IrLaPF (P4/nmm, No. 129) by r2SCAN -> CIE 1976 lightness 71, a* value 0.00, b* coordinate in CIELAB colour space -1, chroma C* 1
RuCu2YCeSr2O10 (I4mm, No. 107) by r²SCAN+U -> ΔEf -2.49 eV per atom
CaZnAsO4F (C2/c, No. 15) by r2SCAN -> number of electrons in occupied 3d states per Zn atom 9.9, occupied Zn 3d band center relative to the valence band maximum -3.50 eV, number of electrons in occupied 4s states per As atom 0.5, occupied As 4s band center relative to the valence band maximum -8.27 eV, number of electrons in occupied 4p states per As atom 1.2, occupied As 4p band center relative to the valence band maximum -4.54 eV
RuTaTi4 (C2/m, No. 12) by r2SCAN -> plasma frequency ωp 3.51 eV, RMS Fermi velocity 2.65 ×10⁵ m/s, bulk resistivity × electron mean free path 11.9 ×10⁻¹⁶ Ω m², minimum plasma frequency 2.78 eV, maximum plasma frequency 3.89 eV, ρ0λ along the best axis 9.77 ×10⁻¹⁶ Ω m²
Mn5CuTe8 (F-43m, No. 216) by HSE06 -> theoretical energy gap for one spin direction 1.55 eV
BeK4P2 (R-3m, No. 166), point defect V(Be) by HSE06 -> charge-state transition level (+2/+1) referenced to the VBM 0.19 eV, charge-state transition level (+2/+1) under the CBM 1.70 eV, charge-state transition level (+1/0) referenced to the VBM 1.08 eV, donor ionization energy (+1/0) 0.80 eV
P4/mmm PdHg(101) on Imma BaAg2(011) by r²SCAN+rVV10 -> W_sep 1.55 J m-2, shortest nearest-neighbour distance across the interface 2.76 Å, work function of the film minus that of the substrate 2.47 eV
CoTmSi2 (Cmcm, No. 63) by r2SCAN -> λ 0.46, Σλ_ν/λ for the three lowest phonon branches (ν = 1–3) 20 %, superconducting critical temperature Tc in the absence of 4f moments 0.83 K, superconducting critical temperature Tc in anisotropic theory with 4f magnetism ignored 0.94 K, McMillan Tc neglecting 4f magnetic moments 0.99 K, superconducting Tc^AD with 4f magnetism ignored 1.0 K
W2CuNdO8 (P-1, No. 2), (-111) slab, top layer O, then O by r2SCAN -> displacement of surface oxygen atoms away from the middle of the slab -0.78 Å
cotunnite-type SnCl2 (Pnma) by r²SCAN, corrected for spin-orbit coupling -> ΔEf -1.13 eV per atom; vs experimental value: formation enthalpy = -325.1 kJ/mol (298 K, tabulated standard enthalpy of formation)
AuCsTe (Pmma, No. 51) by r²SCAN+rVV10 (remark: without LO-TO splitting) -> highest phonon wavenumber at q = 0 (without LO–TO splitting) 199 1/cm
InMgBa (P4/nmm, No. 129) by r2SCAN -> ⟨q_Bader⟩(Ba) 1.13 e, ⟨q_Bader⟩(Mg) 1.21 e, ⟨q_Bader⟩(In) -2.34 e
TiLaAsO2 (Cmcm, No. 63), n-type conduction by HSE06 + spin-orbit coupling -> Seebeck coefficient S at T = 600 K and doping concentration 1e+18 cm⁻³ -30 μV/K, Seebeck coefficient S at T = 600 K and doping concentration 1e+19 cm⁻³ -100 μV/K, Seebeck coefficient S at T = 600 K and doping concentration 1e+20 cm⁻³ -126 μV/K, Seebeck coefficient S at T = 600 K and doping concentration 1e+21 cm⁻³ -38 μV/K
Pd7PtAg4 (P-1) by r2SCAN -> density of states at the Fermi level 0.95 per eV per atom
CuB0.125In0.875S2 (I-42d, No. 122), random solid solution by HSE06 -> theoretical band gap with SOC 1.37 eV
Mg2NiRh5B2 (P4/mbm), (210) surface, ending in Rh2B2 over Rh by r2SCAN -> electron work function 4.94 eV
InZr2N (R-3m, No. 166), (11-20) slab, film 9.8 angstroms in thickness by r²SCAN+SOC -> electron work function 3.33 eV
CaMnSiO4 (Pnma) by r²SCAN+U -> vibrational Helmholtz energy A_vib at 50 K 76 meV atom⁻¹, vibrational Helmholtz energy A_vib at 100 K 74 meV atom⁻¹, vibrational Helmholtz energy A_vib at 200 K 66 meV atom⁻¹, vibrational Helmholtz energy A_vib at 298 K 51 meV atom⁻¹, vibrational Helmholtz energy A_vib at 600 K -29 meV atom⁻¹, vibrational Helmholtz energy A_vib at 1000 K -189 meV atom⁻¹
O-In-Ga-Zn glass (14.3 at.% In, 14.3 at.% Ga and 14.3 at.% Zn, balance O) by r²SCAN+rVV10 (remark: a learned potential made the glass) -> mass density (ρ) 5.98 g/cc
Os2B3 (P6_3/mmc, No. 194), (10-10) slab, film 10.1 angstroms in thickness by LDA (remark: doubtful: it includes the strain energy of another functional's geometry) -> E_surf 2.93 J m-2
MnPbLiO4 (Imma, No. 74) by r²SCAN+U -> energy above the ground-state hull 125 meV atom⁻¹, calculated density 6.35 g/cc, SOC-corrected formation energy -1.617 eV per atom
Sn2ZrS2Se4 (Cm, No. 8), nanosheet, 2 monolayers by rVV10 (remark: doubtful) -> E_vac − E_VBM 6.17 eV
Al6Ga2Sc (C2/m, No. 12) by r2SCAN -> density of states at the Fermi level 0.44 per eV per atom
LaH2I (R-3m, No. 166) by r²SCAN+rVV10 shifted to the HSE06 gap -> refractive index for 589 nm light polarised normal to the c axis 2.43, nc(589 nm) 2.39
Rb3K3CdBr8 (R-3m) by r²SCAN+rVV10 shifted to the HSE06 gap -> photon energy at which the direct absorption coefficient reaches 1 μm⁻¹ 4.78 eV, theoretical onset–gap separation (E_onset − E_gap) 0.15 eV, photon energy at which the direct absorption coefficient reaches 10 μm⁻¹ 5.36 eV, α at 589 nm (direct transitions only) 0.00 per μm, ideal solar cell efficiency for a 0.5 μm thick absorber with direct absorption only 0.0 %
S2I2O11 (P21/c), O vacancy, site 4e at 0.08 0.67 0.68 by r²SCAN+rVV10 with HSE06 band edges (remark: further charges may be stable) -> charge-state transition level (+2/0) referenced to the VBM 1.54 eV, charge-state transition level (+2/0) under the CBM 2.80 eV
Hg7InS6Cl5 (P-1) by revTPSS -> cell volume per atom 26.6 Å3/atom; vs experimental value: volume = 25.02 Å³/atom (293 K, diffraction)
NaMgRhH6 (P-31c) by r2SCAN -> total magnetic moment per atom 0.00 μ_B/atom
CoWSi (F-43m, No. 216) by SevenNet-l3i5 (machine-learned potential) -> ΔEf -0.27 eV per atom
film of Au(001) on LaScO3(001) by r²SCAN+rVV10 -> separation between the metal and substrate slabs 2.23 Å
Sr2Ca5Sn3N2 (Cmmm) by r2SCAN -> ε2^inter(0.5 eV) 11, ε2^inter(0.75 eV) 6.0, ε2^inter(1 eV) 5.1, ε2^inter(1.25 eV) 9.2, ε2^inter(1.5 eV) 16, ε2^inter(2 eV) 9.9
RhOsEuB2 (F222, No. 22) by r2SCAN -> ρλ product along the least favorable axis 32.7 ×10⁻¹⁶ Ω m², transport spin polarization Pt -49 %